{"formula": "AlB2-type MgB2", "sg": "P6/mmm", "case": "pH: 7", "xc": "a Pourbaix diagram (r2SCAN, with tabulated energies of ions and oxides)", "ΔG_pbx (pH 7, 1.23 V) [eV/atom]": 6.52, "atomic fraction lost to dissolution or gas evolution at pH 7 and 1.23 V (excluding O and H) [%]": 100, "V(O-containing solid products)/V(parent) at pH 7, E = 1.23 V": 0.0}